Computed values

Formula  Space group  System  Functional  Remark  Result  measured
Fe2SiO4  Pnma  at 600 K  r²SCAN+U  -  lattice thermal conductivity (a) 1.4 W/(m K); lattice thermal conductivity (b) 3.0 W/(m K); lattice thermal conductivity (c) 2.7 W/(m K)  -
tetragonal CoMnCrO4  P4122  evaluated at temperature T = 600 K  r²SCAN+U  -  lattice thermal conductivity 7.6 W/(m K); isotopically pure lattice thermal conductivity 7.6 W/(m K); lattice thermal conductivity in 100 nm grains 5.1 W/(m K); lattice thermal diffusivity 2.1 mm²/s; isochoric heat capacity 3.62 MJ/(m³ K); heat capacity weighted anharmonic linewidth percent of frequency 3.1  -
NaYMgWO6  P21  at 300 K  r2SCAN meta-GGA  -  lattice thermal conductivity (a) 4.6 W/(m K); lattice thermal conductivity (b) 5.0 W/(m K); lattice thermal conductivity (c) 3.9 W/(m K)  -
rhombohedral Sr3V(BO3)3  R-3  evaluated at temperature T = 300 K  r²SCAN+U  -  lattice thermal conductivity (a) 1.9 W/(m K); lattice thermal conductivity (b) 1.9 W/(m K); lattice thermal conductivity (c) 2.9 W/(m K)  -
orthorhombic Ca2PN3  Cmce  evaluated at temperature T = 600 K  r2SCAN meta-GGA  -  lattice thermal conductivity (a) 4.9 W/(m K); lattice thermal conductivity (b) 3.2 W/(m K); lattice thermal conductivity (c) 3.6 W/(m K)  -
orthorhombic AgPtRhO4  Imma  evaluated at temperature T = 300 K  r2SCAN meta-GGA  -  lattice thermal conductivity (a) 6.9 W/(m K); lattice thermal conductivity (b) 6.8 W/(m K); lattice thermal conductivity (c) 5.9 W/(m K)  -
cubic ZnCo2Te4  Fd-3m  evaluated at temperature T = 300 K  r2SCAN meta-GGA  -  lattice thermal conductivity 9.8 W/(m K); isotopically pure lattice thermal conductivity 10 W/(m K); lattice thermal conductivity in 100 nm grains 4.5 W/(m K); lattice thermal diffusivity 5.8 mm²/s; isochoric heat capacity 1.70 MJ/(m³ K); heat capacity weighted anharmonic linewidth percent of frequency 0.65  -
BiInS3  P21/m  at 300 K  r²SCAN+rVV10  -  lattice thermal conductivity 1.8 W/(m K); isotopically pure lattice thermal conductivity 1.8 W/(m K); lattice thermal conductivity in 100 nm grains 1.3 W/(m K); lattice thermal diffusivity 1.1 mm²/s; isochoric heat capacity 1.56 MJ/(m³ K); heat capacity weighted anharmonic linewidth percent of frequency 4.0  -
rhombohedral CoMn2TiO6  R3  evaluated at temperature T = 600 K  r²SCAN+U  -  lattice thermal conductivity 4.1 W/(m K); isotopically pure lattice thermal conductivity 4.1 W/(m K); lattice thermal conductivity in 100 nm grains 3.2 W/(m K); lattice thermal diffusivity 1.1 mm²/s; isochoric heat capacity 3.73 MJ/(m³ K); heat capacity weighted anharmonic linewidth percent of frequency 4.1  -
monoclinic ZnRuO4  P2/c  evaluated at temperature T = 600 K  r2SCAN meta-GGA  -  lattice thermal conductivity 2.7 W/(m K); isotopically pure lattice thermal conductivity 2.7 W/(m K); lattice thermal conductivity in 100 nm grains 2.4 W/(m K); lattice thermal diffusivity 0.74 mm²/s; isochoric heat capacity 3.61 MJ/(m³ K); heat capacity weighted anharmonic linewidth percent of frequency 5.7  -
corkite (PbFe3(PO4)(SO4)(OH)6)  -  evaluated at temperature T = 300 K  r²SCAN+U  -  lattice thermal conductivity 1.1 W/(m K); isotopically pure lattice thermal conductivity 1.1 W/(m K); lattice thermal conductivity in 100 nm grains 1.0 W/(m K); lattice thermal diffusivity 0.43 mm²/s; isochoric heat capacity 2.47 MJ/(m³ K)  -
orthorhombic CaB2C6  Fmm2  evaluated at temperature T = 300 K  r2SCAN meta-GGA  -  lattice thermal conductivity (a) 84 W/(m K); lattice thermal conductivity (b) 10 W/(m K); lattice thermal conductivity (c) 74 W/(m K)  -
rhombohedral SrIn2SnO6  R-3  evaluated at temperature T = 600 K  r2SCAN meta-GGA  -  lattice thermal conductivity (a) 5.0 W/(m K); lattice thermal conductivity (b) 5.0 W/(m K); lattice thermal conductivity (c) 2.1 W/(m K)  -
orthorhombic TmCrO3  -  evaluated at temperature T = 300 K  r²SCAN+U  -  lattice thermal conductivity (a) 9.6 W/(m K); lattice thermal conductivity (b) 8.0 W/(m K); lattice thermal conductivity (c) 8.4 W/(m K)  -
monoclinic CuPtTeO6  C2/c  evaluated at temperature T = 300 K  r2SCAN meta-GGA  -  lattice thermal conductivity 11 W/(m K); isotopically pure lattice thermal conductivity 11 W/(m K); lattice thermal conductivity in 100 nm grains 6.8 W/(m K); lattice thermal diffusivity 4.0 mm²/s; isochoric heat capacity 2.68 MJ/(m³ K); heat capacity weighted anharmonic linewidth percent of frequency 0.90  -
orthorhombic Ba2La4CuPtO10  Cmmm  evaluated at temperature T = 600 K  r2SCAN meta-GGA  -  lattice thermal conductivity (a) 1.5 W/(m K); lattice thermal conductivity (b) 1.5 W/(m K); lattice thermal conductivity (c) 1.8 W/(m K)  -
monoclinic TlCuAsO4  C2/c  evaluated at temperature T = 300 K  r2SCAN meta-GGA  -  lattice thermal conductivity 1.1 W/(m K); isotopically pure lattice thermal conductivity 1.1 W/(m K); lattice thermal conductivity in 100 nm grains 0.95 W/(m K); lattice thermal diffusivity 0.53 mm²/s; isochoric heat capacity 2.00 MJ/(m³ K); heat capacity weighted anharmonic linewidth percent of frequency 3.0  -
zircon-type YAsO4  I41/amd  evaluated at temperature T = 600 K  r2SCAN meta-GGA  -  lattice thermal conductivity (a) 5.4 W/(m K); lattice thermal conductivity (b) 5.4 W/(m K); lattice thermal conductivity (c) 8.6 W/(m K)  -
trigonal SrPtSbO6  P312  evaluated at temperature T = 300 K  r2SCAN meta-GGA  metallic, and in good metals electrons carry most of the heat; the lattice part leaves out scattering by electrons, so may be too high  lattice thermal conductivity (a) 6.7 W/(m K); lattice thermal conductivity (b) 6.7 W/(m K); lattice thermal conductivity (c) 3.1 W/(m K)  -
α-ZrF4  -  evaluated at temperature T = 300 K  r2SCAN meta-GGA  -  lattice thermal conductivity 4.6 W/(m K); isotopically pure lattice thermal conductivity 4.6 W/(m K); lattice thermal conductivity in 100 nm grains 3.7 W/(m K); lattice thermal diffusivity 1.6 mm²/s; isochoric heat capacity 2.82 MJ/(m³ K); heat capacity weighted anharmonic linewidth percent of frequency 2.6  -
tetragonal Al2CS  P-4m2  evaluated at temperature T = 600 K  r2SCAN meta-GGA  -  lattice thermal conductivity 40 W/(m K); isotopically pure lattice thermal conductivity 40 W/(m K); lattice thermal conductivity in 100 nm grains 24 W/(m K); lattice thermal diffusivity 16 mm²/s; isochoric heat capacity 2.49 MJ/(m³ K); heat capacity weighted anharmonic linewidth percent of frequency 0.79  -
monoclinic AgPdF4  C2/m  evaluated at temperature T = 300 K  r2SCAN meta-GGA  -  lattice thermal conductivity 2.1 W/(m K); isotopically pure lattice thermal conductivity 2.1 W/(m K); lattice thermal conductivity in 100 nm grains 2.0 W/(m K); lattice thermal diffusivity 0.86 mm²/s; isochoric heat capacity 2.49 MJ/(m³ K); heat capacity weighted anharmonic linewidth percent of frequency 7.2  -
monoclinic Cr2HfS4  C2/m  evaluated at temperature T = 300 K  r2SCAN meta-GGA  metallic, and in good metals electrons carry most of the heat; the lattice part leaves out scattering by electrons, so may be too high  lattice thermal conductivity 3.1 W/(m K); isotopically pure lattice thermal conductivity 3.1 W/(m K); lattice thermal conductivity in 100 nm grains 2.1 W/(m K); lattice thermal diffusivity 1.5 mm²/s; isochoric heat capacity 2.05 MJ/(m³ K); heat capacity weighted anharmonic linewidth percent of frequency 2.8  -
Mg2NbMoO6  R3  at 300 K  r²SCAN+U  -  lattice thermal conductivity 8.9 W/(m K); isotopically pure lattice thermal conductivity 9.0 W/(m K); lattice thermal conductivity in 100 nm grains 5.5 W/(m K); lattice thermal diffusivity 3.1 mm²/s; isochoric heat capacity 2.83 MJ/(m³ K); heat capacity weighted anharmonic linewidth percent of frequency 1.7  -
β-Li2TiO3  C2/c  at 300 K  r2SCAN meta-GGA  -  lattice thermal conductivity (a) 3.1 W/(m K); lattice thermal conductivity (b) 3.4 W/(m K); lattice thermal conductivity (c) 2.5 W/(m K)  thermal conductivity = 3 W/(m K) (polycrystal, 300 K, laser flash diffusivity and heat capacity)
trigonal Sr2CaS3  P-3m1  evaluated at temperature T = 300 K  r²SCAN+rVV10  -  lattice thermal conductivity (a) 8.7 W/(m K); lattice thermal conductivity (b) 8.7 W/(m K); lattice thermal conductivity (c) 7.6 W/(m K)  -
Na2Cd3Br8  C2/m  at 300 K  r²SCAN+rVV10  -  lattice thermal conductivity (a) 0.47 W/(m K); lattice thermal conductivity (b) 0.67 W/(m K); lattice thermal conductivity (c) 0.72 W/(m K)  -
spodiosite-type Ca2(PO4)Cl  -  evaluated at temperature T = 600 K  r2SCAN meta-GGA  -  lattice thermal conductivity 1.7 W/(m K); isotopically pure lattice thermal conductivity 1.7 W/(m K); lattice thermal conductivity in 100 nm grains 1.6 W/(m K); lattice thermal diffusivity 0.66 mm²/s; isochoric heat capacity 2.56 MJ/(m³ K); heat capacity weighted anharmonic linewidth percent of frequency 4.6  -
pyrite-type PtP2  Pa-3  evaluated at temperature T = 300 K  r2SCAN meta-GGA  -  lattice thermal conductivity 65 W/(m K); isotopically pure lattice thermal conductivity 68 W/(m K); lattice thermal conductivity in 100 nm grains 21 W/(m K); lattice thermal diffusivity 30 mm²/s; isochoric heat capacity 2.19 MJ/(m³ K); heat capacity weighted anharmonic linewidth percent of frequency 0.14  thermal conductivity = 0.26 W/(cm K), or 26 W/(m K) (polycrystal, 300 K, hot-pressed)
orthorhombic Pt3Ge2  Pnma  evaluated at temperature T = 300 K  r2SCAN meta-GGA  metallic, and in good metals electrons carry most of the heat; the lattice part leaves out scattering by electrons, so may be too high  lattice thermal conductivity 1.3 W/(m K); isotopically pure lattice thermal conductivity 1.3 W/(m K); lattice thermal conductivity in 100 nm grains 1.1 W/(m K); lattice thermal diffusivity 0.51 mm²/s; isochoric heat capacity 2.48 MJ/(m³ K); heat capacity weighted anharmonic linewidth percent of frequency 4.8  -
orthorhombic Y3O2(SeO3)2Cl  Pnma  evaluated at temperature T = 300 K  r2SCAN meta-GGA  -  lattice thermal conductivity 1.7 W/(m K); isotopically pure lattice thermal conductivity 1.7 W/(m K); lattice thermal conductivity in 100 nm grains 1.5 W/(m K); lattice thermal diffusivity 0.82 mm²/s; isochoric heat capacity 2.06 MJ/(m³ K); heat capacity weighted anharmonic linewidth percent of frequency 2.3  -
orthorhombic CrSbO4  Cmmm  evaluated at temperature T = 300 K  r²SCAN+U  -  lattice thermal conductivity (a) 46 W/(m K); lattice thermal conductivity (b) 35 W/(m K); lattice thermal conductivity (c) 75 W/(m K)  -